Computed values

B3 ZnO, at a pressure of 3 GPa; PBEsol; volume: 11.6 Å³ per atom [measured: ZnO (P63mc) at ambient pressure: volume 11.90 Å³/atom (293 K, diffraction)]
AlB2-type ScB2, -0.8% isotropic strain within the (10-10) plane; r2SCAN; volume: 9.9 Å³ per atom [measured: unstrained ScB2 (P6/mmm): volume 10.08 Å³/atom (diffraction)]
cubic YbPd2 (No. 227); r2SCAN; volume: 18.5 Å³ per atom
cubic V (No. 229); RPBE; volume: 13.9 Å³ per atom [measured: volume 13.88 Å³/atom (diffraction)]
Y2MgAl3 (R-3m); r2SCAN; volume: 21.4 Å³ per atom
hexagonal Mg2Pt3O8 (No. 186); r2SCAN; volume: 11.4 Å³ per atom
tetragonal AgAl3 (No. 139); AM05; volume: 16.4 Å³ per atom
tetragonal CaBeC (No. 129); r2SCAN; volume: 14.5 Å³ per atom
rhombohedral Bi4Te2Se (No. 166); PET-OMAD-S+D3(BJ) (machine-learned potential); volume: 30.5 Å³ per atom
rhombohedral GeSb2Te4 (No. 160); r2SCAN+D4; volume: 31.5 Å³ per atom
TiTaGe2 (P4mm); PET-MAD-S 1.6 (machine-learned potential); volume: 16.6 Å³ per atom
cubic Cs6HTe2F (No. 225); r2SCAN+rVV10; volume: 39.0 Å³ per atom